With an estimate of Ce³⁺'s light (r2SCAN+U ΔSCF and a learned potential's force constants, scaled to measurement), we obtain for BaSiN2 (Cmce, #64) an est. Ce(III) 5d-to-4f transition energy in emission of 2.84 eV.

With an estimate of Ce³⁺'s light (PBEsol ΔSCF and a learned potential's force constants, scaled to measurement), we obtain for Li3SrCaPN4 (P21, #4) an est. Ce(III) 5d-to-4f transition energy in emission of 1.35 eV.

Calculations on Sr3MgHfSi3O12 (Ia-3, #206) with an estimate of Ce³⁺'s light (PBEsol ΔSCF and a learned potential's force constants, scaled to measurement) yield an est. Ce(III) 5d-to-4f transition energy in emission of 2.35 eV.

Calculations on Ca4MgAl2Si3O14 (P1, #1) with an estimate of Ce³⁺'s light (r2SCAN+U ΔSCF and a learned potential's force constants, scaled to measurement) yield an est. Ce(III) 5d-to-4f transition energy in emission of 3.17 eV.

Calculations on witherite (BaCO3) (Pnma, #62) with an estimate of Ce³⁺'s light (r2SCAN+U ΔSCF and a learned potential's force constants, scaled to measurement) yield an est. Ce(III) 5d-to-4f transition energy in emission of 3.34 eV.

With an estimate of Ce³⁺'s light (PBEsol ΔSCF and a learned potential's force constants, scaled to measurement), we obtain for Li5Y5Al4Si2P4N20 (I-4, #82) an est. Ce(III) 5d-to-4f transition energy in emission of 2.34 eV.

Calculations on BaInI3 (Pnma) with an estimate of Ce³⁺'s light (r2SCAN+U ΔSCF and a learned potential's force constants, scaled to measurement) yield an est. Ce(III) 5d-to-4f transition energy in emission of 3.08 eV.